Calculated properties

compound & symmetry & case & measured & method & cell volume per atom [Å³ per atom] \\
\hline
Hf6PtSb2 & No. 189 & - & - & r²SCAN & 21.2 \\
Ca3BN3 & No. 123 & - & volume 14.78 Å³/atom (diffraction) & r²SCAN+rVV10 & 14.4 \\
Mn4Ga & No. 166 & - & - & r²SCAN & 14.6 \\
MgZn5O6 & No. 164 & -0.5% [0001] uniaxial strain & - & r²SCAN & 9.6 \\
NiZn2Ga & No. 194 & - & - & PET-OMat-S (machine-learned potential) & 14.3 \\
Hg3ZnSe4 & No. 160 & +1% equibiaxial strain in (11-20) & - & Stillinger-Weber (force field) & 26.9 \\
KAlTiO4 & No. 159 & - & - & r²SCAN & 16.4 \\
FeF6 & No. 15 & - & - & r²SCAN+U+rVV10 & 13.6 \\